Ru$_5$V$_4$Zr (P4/mmm, no. 123)
functional: r²SCAN
bulk modulus: 231 GPa

CoPd$_2$Te$_2$ (Ibam, no. 72)
functional: r²SCAN
bulk modulus: 99 GPa

LaRuSi$_2$ (Cmcm, no. 63)
functional: SevenNet-0 (machine-learned potential)
bulk modulus: 102 GPa

Sb$_9$Te (P-3m1, no. 164)
functional: r2SCAN+D4
bulk modulus: 37 GPa

Mo$_5$Ta$_7$ (P4/mmm, no. 123)
functional: r²SCAN
bulk modulus: 231 GPa

Sr3In2Ge3O12 (Ia-3d)
functional: r²SCAN
bulk modulus: 126 GPa

CsH2PO4 (P21/m)
functional: r2SCAN+rVV10
bulk modulus: 27 GPa

Au$_2$GeSe$_3$ (Imm2, no. 44)
functional: PET-MAD-S 1.6 (machine-learned potential)
bulk modulus: 43 GPa

YZr2Pt2AuSb4 (Cc)
functional: r²SCAN
bulk modulus: 114 GPa

Fe$_2$LaO$_7$Sr$_2$ (I4/mmm, no. 139)
functional: r2SCAN+U
bulk modulus: 151 GPa

CaCoGe$_2$ (Cmcm, no. 63)
functional: r²SCAN
bulk modulus: 90 GPa

LaPt2Sn (P63/mmc)
functional: r²SCAN
bulk modulus: 106 GPa

Al$_3$CrGa (R-3m, no. 166)
functional: HSE
bulk modulus: 100 GPa

Cd3Be2S3Te2 (I-4m2)
functional: GGA-PBEsol
bulk modulus: 60 GPa

La$_2$O$_5$Sn (Pnma, no. 62)
functional: r²SCAN
bulk modulus: 143 GPa

C$_2$SbZr$_3$ (P6$_3$/mmc, no. 194)
functional: r²SCAN
bulk modulus: 162 GPa

Br$_3$TlYb (Pm-3m, no. 221), on the lattice of CsYbBr3
functional: r²SCAN
bulk modulus: 22 GPa

PSe$_5$Y$_5$ (C2/m, no. 12)
functional: r2SCAN+rVV10
bulk modulus: 72 GPa

Mn2Rh2Co2AlGa (P-4m2), 1 + 1 superlattice
functional: GGA-PBEsol
bulk modulus: 213 GPa

CN$_3$TaTi$_3$ (P4/mmm, no. 123)
functional: SevenNet-l3i5 (machine-learned potential)
bulk modulus: 270 GPa

NiCuZn6 (I4/mmm)
functional: r²SCAN
bulk modulus: 118 GPa

C$_4$MoNb$_3$ (I4/mmm, no. 139)
functional: HSE
bulk modulus: 340 GPa

In5N2P3 (R3m)
functional: GGA-PBEsol
bulk modulus: 80 GPa

As$_3$S$_2$SnY$_6$ (C2/m, no. 12)
functional: r²SCAN
bulk modulus: 78 GPa

CrO$_4$Os (Pnc2, no. 30)
functional: r2SCAN+U
bulk modulus: 232 GPa

Cs$_2$IO$_6$Rb$_3$ (C2/m, no. 12)
functional: r²SCAN
bulk modulus: 39 GPa

O$_{12}$P$_3$Ti$_2$Zn (R-3c, no. 167)
functional: r2SCAN+U
bulk modulus: 145 GPa

CaBiTeO6 (P-31c)
functional: r²SCAN
bulk modulus: 92 GPa

dicalcium cuprate (Immm, no. 71)
functional: r2SCANh, Reuss's bound, as under hydrostatic pressure
bulk modulus: 123 GPa

La3CS2 (Fddd)
functional: r²SCAN
bulk modulus: 87 GPa

AgPd$_6$Pt (Fm-3m, no. 225)
functional: r²SCAN
bulk modulus: 180 GPa

thenardite-type cadmium orthosilicate
functional: r2SCAN+D4
bulk modulus: 133 GPa
experiment: bulk modulus = 119.2 GPa (single crystal, 298 K, single-crystal X-ray diffraction in a diamond-anvil cell to 9.51 GPa)